Simulation summary

* tetragonal La2Rh4Ge3Bi [P-4m2]: r2SCAN absorption of a small sphere in water (400 to 700 nm) 19 μm²/μm³, absorption of a small sphere in water (700 to 1350 nm) 5.6 μm²/μm³
* orthorhombic CaPtZn [Cmcm]: r2SCAN states at Fermi level with spin-orbit coupling 0.38 per eV per atom, cohesive energy with spin-orbit coupling 3.68 eV/atom
* tetragonal FeIrPdMn [I-4m2]: PET-OMat-S (machine-learned potential) (remark: without LO-TO splitting) top optical phonon 227 cm⁻¹
* ScNiGa3 [Pnma]: r2SCAN electrons per atom (filled shells, Ga 4p) 2.3, band centre from the Fermi level (filled shells, Ga 4p) -3.63 eV
* ThFe4P12 [Im-3], at 300 K: r2SCAN cubic forces at classical thermal displacements percent of harmonic 11, tunnelling percent of conductivity 2
* YGaSn [P6/mmm]: PBEsol volume 22.9 Å³ per atom
* hexagonal Zr3NiPdAuAl3 [P-6]: r2SCAN bulk modulus 146 GPa
* orthorhombic TlBaO2Br [Cmcm]: r2SCAN energy above hull 80 meV/atom, cohesive energy 3.94 eV/atom, density 6.80 g/cm³, formation energy with spin-orbit coupling -1.708 eV/atom
* tetragonal WIr5Al4(101) surface [P4/mmm], 11.4 Å slab: HSE06 computed band gap 0.00 eV
* spinel MgSc2Se4: GW (G0W0@r2SCAN) computed band gap 2.78 eV [measured: optical gap 2.3 eV (a weak edge, below a stronger one near 2.8 eV, at 295 K, from a Tauc plot of absorption, on a powder)]
* 2H-TaS2: LDA computed band gap 0.00 eV
* tetragonal BaAgN2 [P4/mmm]: r2SCAN density 6.497 g/cm³, mean distance to the nearest neighbour 2.291 Å, lattice constant a 4.181 Å, lattice constant c 3.994 Å, mean distance from the N site to its 2 nearest neighbours 2.091 Å
* orthorhombic ScMnPdPt [Pmmm]: r2SCAN sizes of spin moments (with spin-orbit coupling, Mn) 4.05 μB
* monoclinic Li2CrVO4 [C2/m]: r2SCAN+U hole mass (along c) 2.1 m_e, hole mass (along b) 2.7 m_e, hole mass (normal to the bc plane) 18 m_e
* monoclinic MgCr3O9(11-2) surface [Cc], top layer half a layer of O, then MgO and CrO and, on the other side, top layer O, then O, half a layer of O and CrO: r2SCAN+U mean surface energy 0.38 J/m², filled surface states above valence top 0.46 eV, mean tensile surface stress averaged over directions 0.0 N/m
* orthorhombic GeRuO4 [Cmcm]: r2SCAN net moment 0.00 μB per atom